Calculated properties

Task: estimate the DFT (r2SCAN) result for orthorhombic AlCo$_5$Ta$_2$ in C222, No. 21 (+1.2% uniaxial strain along [100]).
Answer: volume 13 Å³/atom

Task: estimate the hybrid DFT (HSE06) result for tetragonal Al$_2$MoW$_5$ in P$\bar{4}$m2, No. 115.
Answer: volume 15 Å³/atom

Q: What does r²SCAN+rVV10 give for NaLi7Zn4Ge4Se8S8 in P1?
A: The volume is 22 Å³/atom.

Task: estimate the DFT (r2SCAN) result for orthorhombic Ga$_2$Mo$_3$O$_{12}$ in Pbcn, No. 60.
Answer: volume 16 Å³/atom

Task: estimate the r²SCAN+rVV10 result for beta-SeSn in Cmcm, No. 63.
Answer: volume 26 Å³/atom
When SeSn (Fm-3m) is measured, the volume is 27.27 Å³/atom (diffraction).

Task: estimate the WC result for monoclinic GeN$_2$OTi in Cc, No. 9.
Answer: volume 15 Å³/atom

Task: estimate the r²SCAN+U+rVV10 result for monoclinic F$_7$FeRe in C2/m, No. 12.
Answer: volume 14 Å³/atom

Task: estimate the r²SCAN+rVV10 result for orthorhombic AgGdSSe$_2$Sr in Cmcm, No. 63.
Answer: volume 24 Å³/atom

Task: estimate the DFT (LDA) result for orthorhombic Cl$_3$HRb$_4$ in Cmmm, No. 65 (at 6 GPa).
Answer: volume 26 Å³/atom

Q: What does r²SCAN+rVV10 give for tetragonal Li$_2$MoTe$_4$ in I$\bar{4}$2m, No. 121 (at 4 GPa)?
A: The volume is 27 Å³/atom.

Task: estimate the r²SCAN+rVV10 result for triclinic Br$_6$CsHIr in P1, No. 1.
Answer: volume 31 Å³/atom

Q: What does DFT (r2SCAN) give for orthorhombic CaNi$_5$Si$_2$ in Immm, No. 71?
A: The volume is 13 Å³/atom.

Task: estimate the DFT (r2SCAN) result for monoclinic Al$_5$CaP$_3$ in Pm, No. 6.
Answer: volume 21 Å³/atom

Task: estimate the BEEF-vdW result for tetragonal Ir$_5$Rh$_3$ in P4/mmm, No. 123.
Answer: volume 14 Å³/atom

Q: What does DFT (r2SCAN) give for tetragonal Au$_3$Ca$_2$Ga$_4$Mg in P$\bar{4}$m2, No. 115?
A: The volume is 20 Å³/atom.

Task: estimate the hybrid DFT (HSE06) result for tetragonal Pb$_2$SSe in P4/nmm, No. 129 (2 + 2 superlattice).
Answer: volume 28 Å³/atom

Task: estimate the DFT (r2SCAN) result for hexagonal Nb$_4$S$_3$Se in P$\bar{6}$m2, No. 187.
Answer: volume 16 Å³/atom

Task: estimate the PET-OMat-S (machine-learned potential) result for orthorhombic CoPt$_2$W in Cmcm, No. 63 (at 2 GPa).
Answer: volume 14 Å³/atom

Q: What does SevenNet-l3i5 (machine-learned potential) give for tetragonal CrPd$_6$Rh in P4/mmm, No. 123?
A: The volume is 15 Å³/atom.

Task: estimate the DFT (r2SCAN) result for monoclinic Au$_7$Ca$_3$Si$_2$ in P2/m, No. 10.
Answer: volume 21 Å³/atom

Task: estimate the vdW-DF3-opt2 result for tetragonal Nb$_2$TaW$_3$ in P4/mmm, No. 123.
Answer: volume 17 Å³/atom

Q: What does DFT (r2SCAN) give for orthorhombic BaCuSn$_4$ in Cmcm, No. 63?
A: The volume is 27 Å³/atom.

Q: What does DFT (r2SCAN) give for monoclinic F$_8$K$_3$Rb$_4$ in C2/m, No. 12?
A: The volume is 23 Å³/atom.

Q: What does DFT (r2SCAN) give for monoclinic H$_2$RbSi in C2, No. 5 (+1% biaxial strain in the (100) plane)?
A: The volume is 24 Å³/atom.